Calculations on amorphous 58.7In2O3–41.3MgO (mol%) with r2SCAN with HSE06's shift (remark: a learned potential made the glass) yield a refractive index at 633 nm of 2.058. With r2SCAN meta-GGA, we obtain for Sc2S3 (discandium trisulfide) (C2/m) (at 600 K) a frequency below which heat is carried in 100 nm grains (50%) of 83 cm-1 and a frequency below which heat is carried in 100 nm grains (90%) of 204 cm-1. With r2SCAN meta-GGA, we obtain for carbon at the oxygen position (4-fold site) in MgCu2O3 (Pmmn) (1 in 24) a substitution energy of 6.2 eV. Calculations on C30H40S2 (P-1) with r2SCAN+rVV10 yield a volume of 8 Å³/atom. Experimentally, C30H40S2 (P-1) has a volume of 9.24 Å³/atom (293 K, diffraction). Calculations on Sn2As2Te5 (P-3m1) (-1.5% biaxial strain in the (0001) plane) with r2SCANh (remark: doubtful) yield a calculated band gap of 0.5 eV. Calculations on electrons in CsCdAuS2 (Cmme) with HSE06+SOC yield a highest power factor over relaxation time (300 K) of 7.1 ×10¹⁰ W/(m K² s), a highest power factor over relaxation time (600 K) of 20 ×10¹⁰ W/(m K² s) and a highest power factor over relaxation time (900 K) of 35 ×10¹⁰ W/(m K² s). Calculations on AlAm3S6 (Cmc21) with r2SCAN meta-GGA yield a states at the Fermi level of 0.40 per eV per atom. Calculations on electrons in chalcopyrite CuGaSe2 (I-42d) with r2SCAN+SOC (remark: The undoped crystal's own electrons and holes change the coefficient by 10 μV/K or more up to 10¹⁸ per cm³ at 900 K, and the second set's often at heavier doping and lower temperature too. Those values hang on the gap, and on giving electrons and holes the same relaxation time. r2SCAN usually makes a gap too narrow. HSE06 gives these bands a gap of 1.30 eV) yield a Seebeck coefficient at 300 K (doping 1e+18 per cm³) of -184 μV/K and a Seebeck coefficient at 300 K (doping 1e+19 per cm³) of -61 μV/K. Calculations on NbSiAs (P4/nmm) with r2SCAN meta-GGA yield a reflectance (450 nm) of 54 %, a reflectance (550 nm) of 48 %, a reflectance (633 nm) of 47 % and a reflectance (650 nm) of 47 %. Calculations on ZnFeIrO6 (P-31c) with r2SCAN+U shifted to the HSE06 gap yield a refractive index at long wavelengths of 3.57, an electronic permittivity of 12.7, a refractive index at 589 nm of 4.34, a birefringence at long wavelengths of 0.756, a birefringence at 589 nm of 1.559 and an onset of direct absorption at 1 per μm of 1.43 eV. With r2SCAN+rVV10, we obtain for Rb2(N3)I (P4/mbm) an elastic constant (C11) of 37.1 GPa, an elastic constant (C12) of 14.5 GPa, an elastic constant (C13) of 10.8 GPa, an elastic constant (C33) of 31.2 GPa, an elastic constant (C44) of 11.3 GPa and an elastic constant (C66) of 14.0 GPa. With HSE06+SOC, we obtain for holes in In4S3 (Pnnm) a Seebeck coefficient at 600 K (doping 1e+18 per cm³) of 521 μV/K, a Seebeck coefficient at 600 K (doping 1e+19 per cm³) of 327 μV/K, a Seebeck coefficient at 600 K (doping 1e+20 per cm³) of 162 μV/K and a Seebeck coefficient at 600 K (doping 1e+21 per cm³) of 44 μV/K. With r2SCAN meta-GGA, we obtain for Ca3PtN (Pnma) a states at the Fermi level per eV per atom of its element (Ca 3d) of 0.41, a states at the Fermi level per eV per atom of its element (Pt 5d) of 0.065 and a states at the Fermi level per eV per atom of its element (N 2p) of 0.26. With r2SCAN+rVV10, we obtain for C19H11NO3 (P-1) a mean Bader charge (C) of 0.18 e, a mean Bader charge (H) of 0.13 e, a mean Bader charge (O) of -1.19 e and a mean Bader charge (N) of -1.23 e. With r2SCAN meta-GGA, we obtain for MgRh2Ga5 (Immm) a colour CIELAB (L*) of 79, a colour CIELAB (a*) of 1, a colour CIELAB (b*) of 4 and a colour CIELAB (C*) of 4. With r2SCAN meta-GGA, we obtain for a neutral missing silicon atom in y-YPS (site 2e at 0.71 0.25 0.13, Si-rich) a formation energy of 12.4 eV. Calculations on GdHBrF (R-3m) with r2SCAN+rVV10 yield a Curie Weiss temperature of -14 K. Calculations on O vacancy in K3(CO3)F (R-3c) with DD-RSH-CAM (remark: further charges may be stable) yield a transition level above valence band (+2/+1) of 3.19 eV, a transition level below conduction band (+2/+1) of 6.05 eV, a transition level above valence band (+1/0) of 4.82 eV and a transition level below conduction band (+1/0) of 4.43 eV. With r2SCAN meta-GGA, we obtain for YSiSe3 (P2_1/c) (remark: has imaginary modes) a highest phonon frequency of 560 cm-1. With HSE06+SOC, we obtain for the ZnxCd1−xS (x = 0.1875)/MgS1−xSex (x = 0.75) interface, pseudomorphic on GaAs(001) an electron barrier from the first layer into the second of 1.179 eV, a calculated first layer's gap of 2.228 eV and a calculated second layer's gap of 3.572 eV. With r2SCAN meta-GGA, we obtain for ZrAgAu (P2_1/m) a formation energy of -0.4 eV/atom. With HSE06+SOC, we obtain for n-type conduction in Ag2HgSiSeS3 (Cm) a Seebeck coefficient at 600 K (doping 1e+18 per cm³) of -381 μV/K, a Seebeck coefficient at 600 K (doping 1e+19 per cm³) of -194 μV/K and a Seebeck coefficient at 600 K (doping 1e+20 per cm³) of -67 μV/K. With DFT (PBEsol), we obtain for ZrCuGe (Pnma) a volume of 16 Å³/atom. Calculations on TaRh2Zn (Pmmm) with HSE06 hybrid DFT yield a bulk modulus of 208 GPa. Calculations on Ba3GaO4F (I4/mcm) with r2SCAN meta-GGA yield an energy above hull of 0.0 meV/atom, a cohesive energy of 5.31 eV/atom and a density of 6.12 g/cm³. Calculations on TiNiSb (F-43m) with r2SCAN+rVV10 (remark: in its own antiferromagnetic order) yield a magnetic moment of 0.0 μB/atom. Calculations on Ca4Bi3 (I-43d) with r2SCAN+rVV10 yield a shear modulus of 18.8 GPa, a Young's modulus of 48.5 GPa, a Poisson ratio of 0.29, a density of 5.92 g/cm³, a hydrostatic bulk modulus of 39.1 GPa and a universal anisotropy index of 0.38. Calculations on Y3NiZn3Ge2 (P-62m) with r2SCAN meta-GGA yield a formation energy of -0.7 eV/atom. With r2SCAN meta-GGA, we obtain for spinel magnesium thioindate (at 300 K) a frequency below which heat is carried (50%) of 33 cm-1 and a frequency below which heat is carried (90%) of 93 cm-1. With r2SCAN meta-GGA, we obtain for LaNiCuGa (R3m) a states at the Fermi level per eV per atom of its element (La 5d) of 0.93, a states at the Fermi level per eV per atom of its element (La 4f) of 0.079, a states at the Fermi level per eV per atom of its element (Ni 3d) of 0.64, a states at the Fermi level per eV per atom of its element (Cu 3d) of 0.13, a states at the Fermi level per eV per atom of its element (Ga 4s) of 0.026 and a states at the Fermi level per eV per atom of its element (Ga 4p) of 0.59. Calculations on NdThCN (P4/nmm) with r2SCAN meta-GGA yield a formation energy of -1.0 eV/atom. With r2SCAN+U shifted to the HSE06 gap, we obtain for MnAs2O4 (P42/mbc) a refractive index at 589 nm (across c) of 1.94 and a refractive index at 589 nm (along c) of 2.04.